Calculated properties

According to r²SCAN, germania (GeO2) in #70 has an isotropically averaged linear thermal expansion coefficient (TEC) at 300 K of 4.187 ppm/K, a Grüneisen parameter at 300 K of 0.913, a heat capacity at constant pressure (300 K) of 51.48 J/(mol K) and an entropy S at T = 298.15 K of 42.66 J/(mol K). When GeO2 (amorphous) is measured, the linear thermal expansion coefficient is 7.1 10⁻⁶/K and the Grüneisen parameter is 0.2 (293 K). When GeO2 (hexagonal, P3121) is measured, the heat capacity is 12.45 cal/(mol K) (298.15 K). When GeO2 (tetragonal, P42/mnm) is measured, the standard entropy is 40 J/(mol K) (298 K).

At the GGA-PBEsol level, Ga2PN in Cm shows an isotropically averaged linear thermal expansion coefficient (TEC) at 300 K of 5.269 ppm/K, a Grüneisen parameter at 300 K of 0.818, a heat capacity at constant pressure (300 K) of 82.36 J/(mol K) and an entropy S at T = 298.15 K of 90.84 J/(mol K).

At the PET-OMAD-S (machine-learned potential) level, bismuth scandate (BiScO3) in #161 shows an isotropically averaged linear thermal expansion coefficient (TEC) at 300 K of 3.965 ppm/K, a Grüneisen parameter at 300 K of 0.460, a heat capacity at constant pressure (300 K) of 103.90 J/(mol K) and an entropy S at T = 298.15 K of 120.05 J/(mol K).

According to PET-OMAD-S (machine-learned potential), Ir3RuSc4 in #229 has an isotropically averaged linear thermal expansion coefficient (TEC) at 300 K of 8.747 ppm/K, a Grüneisen parameter at 300 K of 1.752, a heat capacity at constant pressure (300 K) of 188.00 J/(mol K) and an entropy S at T = 298.15 K of 246.96 J/(mol K).

According to r²SCAN, ilmenite-type cadmium metastannate (CdSnO3) has an isotropically averaged linear thermal expansion coefficient (TEC) at 300 K of 6.868 ppm/K, a Grüneisen parameter at 300 K of 1.214, a heat capacity at constant pressure (300 K) of 99.30 J/(mol K) and an entropy S at T = 298.15 K of 106.95 J/(mol K).

At the r²SCAN level, half-Heusler yttrium platinum antimonide (YPtSb) shows an isotropically averaged linear thermal expansion coefficient (TEC) at 300 K of 9.811 ppm/K, a Grüneisen parameter at 300 K of 1.891, a heat capacity at constant pressure (300 K) of 73.38 J/(mol K) and an entropy S at T = 298.15 K of 116.91 J/(mol K).

At the r²SCAN level, magnesium cyanamide (MgCN2) in #12 shows an isotropically averaged linear thermal expansion coefficient (TEC) at 300 K of 10.46 ppm/K, a Grüneisen parameter at 300 K of 1.263, a heat capacity at constant pressure (300 K) of 64.60 J/(mol K) and an entropy S at T = 298.15 K of 54.52 J/(mol K).

According to PET-OMAD-S (machine-learned potential), Mo3V in #225 has an isotropically averaged linear thermal expansion coefficient (TEC) at 300 K of 5.198 ppm/K, a Grüneisen parameter at 300 K of 1.449, a heat capacity at constant pressure (300 K) of 92.28 J/(mol K) and an entropy S at T = 298.15 K of 108.12 J/(mol K).

According to LDA, V in Im-3m (started as R-3m) has an isotropically averaged linear thermal expansion coefficient (TEC) at 300 K of 7.739 ppm/K, a Grüneisen parameter at 300 K of 1.511, a heat capacity at constant pressure (300 K) of 24.50 J/(mol K) and an entropy S at T = 298.15 K of 29.93 J/(mol K). Measurements on V (Im-3m) find a linear thermal expansion coefficient of 8.3 10⁻⁶/K (286 to 373 K), a Grüneisen parameter of 1.3, a heat capacity of 25.5 J/(mol K) (273 to 373 K) and a standard entropy of 7.05 cal/(mol K) (bcc, 298 K).

According to PET-OMAD-S (machine-learned potential), Ni2HfSi2 in #69 has an isotropically averaged linear thermal expansion coefficient (TEC) at 300 K of 9.056 ppm/K, a Grüneisen parameter at 300 K of 1.743, a heat capacity at constant pressure (300 K) of 110.45 J/(mol K) and an entropy S at T = 298.15 K of 131.90 J/(mol K).

According to r²SCAN, HfIn3N4 in Pm-3m has an isotropically averaged linear thermal expansion coefficient (TEC) at 300 K of 13.32 ppm/K, a Grüneisen parameter at 300 K of 2.658, a heat capacity at constant pressure (300 K) of 179.04 J/(mol K) and an entropy S at T = 298.15 K of 208.40 J/(mol K).

According to GGA-PBEsol, BaSi2 in P4332 has an isotropically averaged linear thermal expansion coefficient (TEC) at 300 K of 11.11 ppm/K, a Grüneisen parameter at 300 K of 1.270, a heat capacity at constant pressure (300 K) of 69.48 J/(mol K) and an entropy S at T = 298.15 K of 98.07 J/(mol K). When BaSi2 (Pnma) is measured, the linear thermal expansion coefficient is 8.2 10⁻⁶/K (293 to 923 K).

At the r²SCAN level, CrVO4-type GaPO4 in Cmcm shows an isotropically averaged linear thermal expansion coefficient (TEC) at 300 K of 8.097 ppm/K, a Grüneisen parameter at 300 K of 1.123, a heat capacity at constant pressure (300 K) of 96.06 J/(mol K) and an entropy S at T = 298.15 K of 82.56 J/(mol K). Experiment gives GaPO4 (alpha-quartz type, P3121) a heat capacity of 92.4 J/(mol K) (single crystal, 298 K). Experiment gives GaPO4 (high cristobalite, cubic, F-43m) a linear thermal expansion coefficient of 7.17 10⁻⁶/K (above transition at 605 C, high-temperature XRD). Experiment gives GaPO4 (trigonal, P3121) a standard entropy of 104 J/(mol K).

At the LDA level, Pb in Fm-3m shows an isotropically averaged linear thermal expansion coefficient (TEC) at 300 K of 22.01 ppm/K, a Grüneisen parameter at 300 K of 2.459, a heat capacity at constant pressure (300 K) of 26.36 J/(mol K) and an entropy S at T = 298.15 K of 61.68 J/(mol K). Experimentally, it has a linear thermal expansion coefficient of 29.3 10⁻⁶/K (sheet and pipe), a Grüneisen parameter of 2.78 (thermodynamic identity), a heat capacity of 6.32 cal/(mol K) (298 K) and a standard entropy of 64.81 J/(mol K) (cubic, 298 K).

According to GGA-PBEsol, chalcopyrite SnMgAs2 has an isotropically averaged linear thermal expansion coefficient (TEC) at 300 K of 3.248 ppm/K, a Grüneisen parameter at 300 K of 0.355, a heat capacity at constant pressure (300 K) of 93.44 J/(mol K) and an entropy S at T = 298.15 K of 143.36 J/(mol K).

At the GGA-PBEsol level, B2 NiAl in Pm-3m shows an isotropically averaged linear thermal expansion coefficient (TEC) at 300 K of 11.75 ppm/K, a Grüneisen parameter at 300 K of 1.921 and a heat capacity at constant pressure (300 K) of 45.88 J/(mol K). In the lab, it shows a linear thermal expansion coefficient of 15.1 10⁻⁶/K (B2 (CsCl type)) and a heat capacity of 45.9 J/(mol K) (300 K).

At the PET-OMAD-S (machine-learned potential) level, rocksalt lanthanum arsenide (LaAs) shows an isotropically averaged linear thermal expansion coefficient (TEC) at 300 K of 12.28 ppm/K, a Grüneisen parameter at 300 K of 1.974, a heat capacity at constant pressure (300 K) of 49.90 J/(mol K) and an entropy S at T = 298.15 K of 90.16 J/(mol K).

At the r²SCAN level, V2BiLuO8 in #119 shows an isotropically averaged linear thermal expansion coefficient (TEC) at 300 K of 4.963 ppm/K, a CTE perpendicular to c at 300 K of 2.793 ppm/K, a linear expansion coefficient α∥c at 300 K of 9.304 ppm/K, a Grüneisen parameter at 300 K of 0.868, a heat capacity at constant pressure (300 K) of 227.4 J/(mol K) and an entropy S at T = 298.15 K of 259.7 J/(mol K).

At the r²SCAN level, rocksalt hafnium monocarbide (HfC) in #225 shows an isotropically averaged linear thermal expansion coefficient (TEC) at 300 K of 5.548 ppm/K, a Grüneisen parameter at 300 K of 1.677, a heat capacity at constant pressure (300 K) of 38.00 J/(mol K) and an entropy S at T = 298.15 K of 39.36 J/(mol K). Experiment gives it a linear thermal expansion coefficient of 6.4 10⁻⁶/K (cubic, 298 to 1273 K), a heat capacity of 38.2 J/(mol K) and a standard entropy of 9.85 cal/(mol K) (298 K).

According to LDA, marshite (copper iodide) (CuI) (at 1 GPa) has an isotropically averaged linear thermal expansion coefficient (TEC) at 300 K of 9.914 ppm/K, a Grüneisen parameter at 300 K of 1.134, a heat capacity at constant pressure (300 K) of 48.78 J/(mol K) and an entropy S at T = 298.15 K of 85.16 J/(mol K). In the lab, CuI (F-43m) at ambient pressure shows a linear thermal expansion coefficient of 19.2 10⁻⁶/K and a heat capacity of 54.06 J/(mol K) (powder, 298.15 K, low-temperature data of King et al.). In the lab, CuI (marshite, F-43m) at ambient pressure shows a standard entropy of 96.6 J/(mol K) (298 K).

According to PET-OMAD-S (machine-learned potential), ordered NbAs0.75P0.25 in #5 has an isotropically averaged linear thermal expansion coefficient (TEC) at 300 K of 7.351 ppm/K, a Grüneisen parameter at 300 K of 1.562, a heat capacity at constant pressure (300 K) of 45.92 J/(mol K) and an entropy S at T = 298.15 K of 54.64 J/(mol K).

At the GGA-PBEsol level, A15 AuNb3 shows an isotropically averaged linear thermal expansion coefficient (TEC) at 300 K of 7.502 ppm/K, a Grüneisen parameter at 300 K of 1.909, a heat capacity at constant pressure (300 K) of 100.48 J/(mol K) and an entropy S at T = 298.15 K of 149.28 J/(mol K).

At the r²SCAN level, PtAgMg2Sb2 in #115 shows an isotropically averaged linear thermal expansion coefficient (TEC) at 300 K of 13.41 ppm/K, a Grüneisen parameter at 300 K of 1.754, a heat capacity at constant pressure (300 K) of 146.82 J/(mol K) and an entropy S at T = 298.15 K of 221.76 J/(mol K).

At the r²SCAN level, ordered Mg0.75Cd0.25Se in #215 shows an isotropically averaged linear thermal expansion coefficient (TEC) at 300 K of 5.401 ppm/K, a Grüneisen parameter at 300 K of 0.573, a heat capacity at constant pressure (300 K) of 46.54 J/(mol K) and an entropy S at T = 298.15 K of 69.34 J/(mol K).